Calculated properties

## Ag3PTe4 in Pmn21, n-type carriers
HSE06 + SOC results
Seebeck coefficient at 900 K (doping 1e+18 per cm³): -84 μV/K
Seebeck coefficient at 900 K (doping 1e+19 per cm³): -382 μV/K
Seebeck coefficient at 900 K (doping 1e+20 per cm³): -249 μV/K
Seebeck coefficient at 900 K (doping 1e+21 per cm³): -95 μV/K

## NaLuP2O6 in R3
r2SCAN results
formation energy: -2.4 eV per atom

## ordered MgTe0.5Se0.5 in R3m
r2SCAN+rVV10 with independent particles and HSE06's gap, at long wavelengths results
long-wave birefringence by independent particles: 0.007
long-wave refractive index by independent particles: 2.20

## MgS in P63mc
r2SCAN shifted to the HSE06 gap results
onset of direct absorption at 1 per μm: 4.56 eV
calculated onset above band gap: 0.04 eV
onset of direct absorption at 10 per μm: 5.45 eV
direct absorption at 589 nm: 0.00 per μm
efficiency of an ideal solar cell 0.5 μm thick by direct absorption: 0.0 %

## weberite-type Ag2NiCrF7
r2SCAN+U results
site moments (Ni): -1.74 μB
site moments (Cr): 2.39 μB

## Ta2MoZn in P4/mmm
HSE06 results
lowest optical phonon at the zone centre (negative if imaginary): 107.8 cm⁻¹

## Ca3Co2Ge4 in C2/m
r2SCAN results
states at the Fermi level per eV per atom of its element (Ca 3d): 0.28
states at the Fermi level per eV per atom of its element (Co 3d): 0.88
states at the Fermi level per eV per atom of its element (Ge 4s): 0.031
states at the Fermi level per eV per atom of its element (Ge 4p): 0.30

## Mn2TaTe3 in P21/m
r2SCAN+rVV10 results
states at Fermi level with spin-orbit coupling: 0.27 per eV per atom

## SrSnSb2 in I4/mcm
HSE06 results
calculated band gap: 0.0 eV

## CaY2ZrO6 in R3
r2SCAN results
remark: signs depend on the cell's orientation
ions' part of the Pockels coefficient (r11): -1.06 pm/V
ions' part of the Pockels coefficient (r33): -0.93 pm/V
ions' part of the Pockels coefficient (r13): -0.81 pm/V
ions' part of the Pockels coefficient (r51): -0.37 pm/V
ions' part of the Pockels coefficient (r41): -0.10 pm/V
ions' part of the Pockels coefficient (r22): 0.01 pm/V

## Sr2La2MgRuO8 in P-1
r2SCAN results
nearest neighbours (Ru–O): 1.92 Å
nearest neighbours (Mg–O): 1.95 Å
nearest neighbours (La–O): 2.31 Å
nearest neighbours (Sr–O): 2.41 Å

## RaB2PbO6 in R-3, neutral O interstitial (O_i), 40-atom simulation cell
r2SCAN+rVV10 results
net spin moment of the cell: 2 μB
largest spin moment on one atom: 0.794 μB

## Al6P5Sb in P3m1
PET-OMat-S (machine-learned potential) results
lowest optical phonon at the zone centre (negative if imaginary): 44.56 cm⁻¹
mean lattice thermal conductivity at 300 K: 26.84 W/(m K)
lattice thermal conductivity across the c axis at 300 K: 35.51 W/(m K)
lattice thermal conductivity along the c axis at 300 K: 9.498 W/(m K)
mean lattice thermal conductivity at 300 K with a single isotope of each element: 26.95 W/(m K)

## ZrCu4Ga in F-43m
r2SCAN-L results
volume: 14 Å³ per atom

## ordered Zr0.5Ti0.5CrFe in Cm
r2SCAN results
states at the Fermi level: 0.59 per eV per atom

## ordered Hf0.5Zr0.5Cu in P4mm, using the HfZrAg2 cell parameters
LDA results
density of states within about 0.2 eV of the Fermi level: 0.615 states/eV per atom
mean Fermi velocity: 4.351 10⁵ m/s

## B19 TiAu in Pmma, under biaxial strain of -3% in the (100) plane
LDA results
density of states within about 0.2 eV of the Fermi level: 1.176 states/eV per atom
mean Fermi velocity: 2.758 10⁵ m/s
largest spin moment on one atom: 0.000 μB
energy relative to the unstrained cell: 30.34 meV/atom
mean in-plane stress, positive in tension: -10.72 GPa
measured: unstrained TiAu (orthorhombic Pmma): ordered moment 0.15 μB (for Ti, neutron diffraction)

## Zr3Ru2 in P4/mmm
r2SCAN results
shear modulus: 75.6 GPa
Young's modulus: 195 GPa
Poisson ratio: 0.29
density: 8.58 g/cm³
hydrostatic bulk modulus: 157 GPa
universal anisotropy index: 0.30

## InTaO4 in P21/c
vdW-DF3-opt1 results
volume: 12 Å³ per atom
measured: InTaO4 (P2/c): volume 11.98 Å³/atom (diffraction)

## BaVOF4 in Fdd2
r2SCAN+U results
shear modulus: 24.6 GPa
Young's modulus: 64.0 GPa
Poisson ratio: 0.30
density: 4.65 g/cm³
hydrostatic bulk modulus: 53.1 GPa
universal anisotropy index: 0.23

## In5As3Se3 in Pmm2, n-type carriers
HSE06 + SOC results
Seebeck coefficient at 300 K (doping 1e+18 per cm³): -193 μV/K
Seebeck coefficient at 300 K (doping 1e+19 per cm³): -63 μV/K

## ScMg2TiCu4 in P4/mmm
r2SCAN results
interband ε2 (0.5 eV): 88
interband ε2 (0.75 eV): 41
interband ε2 (1 eV): 24
interband ε2 (1.25 eV): 18
interband ε2 (1.5 eV): 14
interband ε2 (2 eV): 12

## Mo(110) in contact with Al2O3(01−12) (corundum type)
r2SCAN+rVV10 results
remark: this method failed a lab check: a work of adhesion's change between two substrates
work of separation: 1.82 J/m²
work of adhesion (at most twice the metal's surface energy): 1.82 J/m²
contact angle: 117 degrees

## ordered BaRhSn0.5Si0.5 in P4mm
r2SCAN+rVV10 results
colour CIELAB (L*): 68
colour CIELAB (a*): 6
colour CIELAB (b*): 0.00
colour CIELAB (C*): 6